Calculated properties

orthorhombic V3Cr3Mn2 [Pmmm, No. 47], neutral vanadium vacancy (Vac(V)) (site 3 of 3), 32-atom supercell
functional: rev-vdW-DF2
electronic density of states near the Fermi level (within about 0.4 eV): 0.784 states/eV per atom

tetragonal CoNi3CuAl5 [P4mm, No. 99], neutral nickel vacancy (V(Ni)) (site 2 of 3), 40-atom supercell
functional: BEEF-vdW
electronic density of states near the Fermi level (within about 0.4 eV): 0.390 states/eV per atom
spin polarisation of the electronic states near the Fermi level: 3.45 %
M_tot per cell: 1.76 Bohr magnetons
maximum spin magnetic moment on a single atom: 0.509 Bohr magnetons

Ca3Au8Sn3 [P-1], neutral Sn-on-Ca antisite (next to 12 Au and 4 Sn), 28-atom cell
functional: HSE06 hybrid DFT
electronic density of states near the Fermi level (within about 0.4 eV): 0.324 states/eV per atom

SrNiCuZn [R3m]
functional: MVS
electronic density of states near the Fermi level (within about 0.4 eV): 0.490 states/eV per atom

Ca5AuZn4 [P4/mmm], neutral Zn vacancy (site 1 of 2), 40-atom cell
functional: r2SCAN+SOC
electronic density of states near the Fermi level (within about 0.4 eV): 0.631 states/eV per atom

pyrochlore Lu2V2O7 [Fd-3m], at 4 GPa
functional: vdW-DF2
electronic density of states near the Fermi level (within about 0.4 eV): 0.396 states/eV per atom
spin polarisation of the electronic states near the Fermi level: 93.12 %
maximum spin magnetic moment on a single atom: 0.962 Bohr magnetons
measured: Lu2V2O7 (Fd-3m) at ambient pressure: ordered moment 0.95 μB (powder, for V, 5 K, SQUID saturation moment per V)

tetragonal TiV5Sb2 [P-4m2, No. 115], neutral antisite titanium on the vanadium sublattice (Ti(V)) (site 1 of 2), 32-atom supercell
functional: rMS-RPBEl
electronic density of states near the Fermi level (within about 0.4 eV): 1.049 states/eV per atom

trigonal Pt3Au2 [P-3m1, No. 164]
functional: DFT-LDA
electronic density of states near the Fermi level (within about 0.4 eV): 0.986 states/eV per atom

tetragonal La5CSe4 [I4, No. 79]
functional: HISS
electronic density of states near the Fermi level (within about 0.4 eV): 0.372 states/eV per atom

TiVRh [P2/c], +1.5% biaxial strain in the (001) plane
functional: HSE06 hybrid DFT
electronic density of states near the Fermi level (within about 0.4 eV): 0.621 states/eV per atom
strain energy per atom: 5.623 meV atom⁻¹
mean in-plane normal stress in the tension-positive convention: 4.220 GPa

orthorhombic Mg2PdZn [Immm, No. 71]
functional: HISS
electronic density of states near the Fermi level (within about 0.4 eV): 0.246 states/eV per atom

monoclinic AgS [C2/m, No. 12]
functional: r2SCAN meta-GGA
electronic density of states near the Fermi level (within about 0.4 eV): 0.352 states/eV per atom
Γ-point frequency of the computational cell's topmost phonon branch: 307.4 1/cm

tetragonal MgTi2Rh3 [P4/mmm, No. 123], neutral magnesium vacancy (V(Mg)), 24-atom supercell
functional: HSE06 hybrid DFT
electronic density of states near the Fermi level (within about 0.4 eV): 0.401 states/eV per atom

tetragonal Hf3Ge2 [P4/mbm, No. 127], iron-on-germanium substitution (Fe(Ge)), 1/12 substitution
functional: HSE06 hybrid DFT
electronic density of states near the Fermi level (within about 0.4 eV): 0.499 states/eV per atom

orthorhombic MgNi2Sb [Immm, No. 71]
functional: r2SCAN meta-GGA
electronic density of states near the Fermi level (within about 0.4 eV): 0.427 states/eV per atom
Γ-point frequency of the computational cell's topmost phonon branch: 288.9 1/cm

cubic Ti3Si [Pm-3n, No. 223], neutral titanium vacancy (V(Ti)), 32-atom supercell
functional: r2SCAN meta-GGA
electronic density of states near the Fermi level (within about 0.4 eV): 1.265 states/eV per atom

tetragonal V2WRh [P4/mmm, No. 123]
functional: HSE06 hybrid DFT
electronic density of states near the Fermi level (within about 0.4 eV): 0.807 states/eV per atom

CoNiCuAl3 [Pmmm], 1 + 1 superlattice
functional: DFT (PBEsol)
electronic density of states near the Fermi level (within about 0.4 eV): 0.437 states/eV per atom
spin polarisation of the electronic states near the Fermi level: -3.35 %
maximum spin magnetic moment on a single atom: 0.277 Bohr magnetons

beta-niobium subcarbide [P-31m, No. 162], lanthanum-on-niobium substitution (La(Nb)), 5.56% La-doped
functional: DFT (PBEsol)
electronic density of states near the Fermi level (within about 0.4 eV): 0.574 states/eV per atom

monoclinic V6Pd3NiAg2 [C2/m, No. 12]
functional: BLYP
electronic density of states near the Fermi level (within about 0.4 eV): 1.066 states/eV per atom

ScNi2Al3 [P63/mmc], Au substituting for Ni, 1 in 16
functional: DFT-LDA
electronic density of states near the Fermi level (within about 0.4 eV): 0.447 states/eV per atom

rhombohedral Sc2Co3Ga [R-3m, No. 166], zirconium-on-scandium substitution (Zr(Sc)), 1/8 substitution
functional: DFT (PBEsol)
electronic density of states near the Fermi level (within about 0.4 eV): 1.223 states/eV per atom

monoclinic ordered Si1.5Ge0.5C [P2, No. 3], tin-on-germanium substitution (Sn(Ge)), 1/4 substitution
functional: DFT (PBEsol)
electronic density of states near the Fermi level (within about 0.4 eV): 0.123 states/eV per atom

trigonal Sr2YS3 [P-3m1, No. 164]
functional: SOGGA
electronic density of states near the Fermi level (within about 0.4 eV): 0.258 states/eV per atom

HfZr2MoN4 [P3m1], P substituting for N (next to 3 Hf and 3 Mo), 1 in 16
functional: r2SCAN meta-GGA
electronic density of states near the Fermi level (within about 0.4 eV): 0.364 states/eV per atom

trigonal HfZrSe2Te2 [P-3m1, No. 164], 2:2 superlattice
functional: DFT-LDA
electronic density of states near the Fermi level (within about 0.4 eV): 0.265 states/eV per atom

hexagonal Sc5Si3 [P63/mcm, No. 193], calcium-on-scandium substitution (Ca(Sc)) (8-fold site), 1/30 substitution
functional: SCAN+rVV10
electronic density of states near the Fermi level (within about 0.4 eV): 0.589 states/eV per atom

EuTaSe4 [C2/c]
functional: r2SCAN meta-GGA
electronic density of states near the Fermi level (within about 0.4 eV): 0.691 states/eV per atom
spin polarisation of the electronic states near the Fermi level: 66.99 %
maximum spin magnetic moment on a single atom: 6.282 Bohr magnetons

tetragonal Ba3Bi2O7 [I4/mmm, No. 139], +1% (001) biaxial strain
functional: SCAN+rVV10
electronic density of states near the Fermi level (within about 0.4 eV): 0.138 states/eV per atom

cubic Mo3Ir [Pm-3n, No. 223], bismuth-on-molybdenum substitution (Bi(Mo)), 1/24 substitution
functional: HSEsol
electronic density of states near the Fermi level (within about 0.4 eV): 0.790 states/eV per atom

L12 TiIr3 [Pm-3m]
functional: revTPSS
electronic density of states near the Fermi level (within about 0.4 eV): 0.719 states/eV per atom

B2 iron monoaluminide, ruthenium-on-iron substitution (Ru(Fe)), 1/16 substitution
functional: v2-sregTM
remark: doubtful
electronic density of states near the Fermi level (within about 0.4 eV): 1.015 states/eV per atom
spin polarisation of the electronic states near the Fermi level: -51.30 %
M_tot per cell: 13.43 Bohr magnetons
maximum spin magnetic moment on a single atom: 1.450 Bohr magnetons